Compound & Space group & System & Theory & Remark & Highest optical phonon frequency at Γ [cm-1] & experimental value \\
\hline
Mo2VW3 & P4/mmm, no. 123 & lattice fixed to that of VNb2W3 & DFT-PBEsol & without LO-TO splitting & 299 & - \\
InNaO2 & I-42d, no. 122 & - & HISS & doubtful: it relaxed to a cell whose proportions differ from the given one's by over 8%; without LO-TO splitting & 679 & - \\
Cu2Ga2SeTe3 & C2 & -2.4% biaxial strain in the (001) plane & PET-OMat-S (machine-learned potential) & without LO-TO splitting & 220 & - \\
BrPTe & P3m1, no. 156 & - & r²SCAN+D3(BJ) & without LO-TO splitting & 340 & - \\
FeRu5Si4 & P4/mmm, no. 123 & - & DFT-PBEsol & not the ground state; without LO-TO splitting & 465 & - \\
MnTe4Ti & P-3m1, no. 164 & - & r²SCAN+rVV10 & without LO-TO splitting & 271 & - \\
Bi2O2Se & I4/mmm, no. 139 & - & PET-OMat-S (machine-learned potential) & without LO-TO splitting & 416 & - \\
HfAuAl & F-43m & - & DFT-PBEsol & without LO-TO splitting & 262 & - \\
B-O5Ta2 & - & ε_biax = -1.5% in the (001) plane, all other strains zero & DFT-r2SCAN & without LO-TO splitting & 972 & - \\
Rh3Si2Y & P6/mmm, no. 191 & - & DFT-r2SCAN & has imaginary modes; without LO-TO splitting & 425 & - \\
Hf4PSi & I422, no. 97 & - & SevenNet-0 (machine-learned potential) & without LO-TO splitting & 331 & - \\
Na4O4Si & P-1, no. 2 & - & DFT-r2SCAN & without LO-TO splitting & 940 & - \\
Al4Se3S3 & Cm & +1% uniaxial strain along [001], other dimensions held & PET-OMAD-S+D3(BJ) (machine-learned potential) & without LO-TO splitting & 499 & - \\
CsNaPtH2 & R3m & - & DFT-PBEsol & without LO-TO splitting & 2047 & - \\
α-H2O4U & - & - & r²SCAN+rVV10 & without LO-TO splitting & 3461 & - \\
CdMgSSe & P3m1, no. 156 & - & DFT-PBEsol & without LO-TO splitting & 311 & - \\
alpha-Pt2Si & - & - & optB88-vdW & without LO-TO splitting & 324 & - \\
skippenite (Bi2Se2Te) & R-3m & +3.6% shear strain between [1-100] and [11-20] & HSE06+D3(BJ) & without LO-TO splitting & 181 & unstrained Bi2Se2Te (rhombohedral tetradymite-type, R-3m): highest zone-centre phonon = 159 cm⁻¹ (300 K, polarised micro-Raman) \\
TiRhNiCu & Pmmm & on the lattice of HfRhNiCu & DFT-PBEsol & without LO-TO splitting & 221 & - \\
CuSn2 & Fm-3m & - & DFT-r2SCAN & without LO-TO splitting & 128 & - \\
RbCO2N5 & Cc & - & DFT-r2SCAN & without LO-TO splitting & 1551 & - \\
GePTe3 & R-3 & - & PET-OMAD-S+D3(BJ) (machine-learned potential) & without LO-TO splitting & 278 & - \\
Ag3AlCu3 & R3m, no. 160 & - & EAM (force field) & without LO-TO splitting & 279 & - \\
Be5Se2Te3 & I-4m2 & at 3 GPa & DFT-PBEsol & without LO-TO splitting & 590 & - \\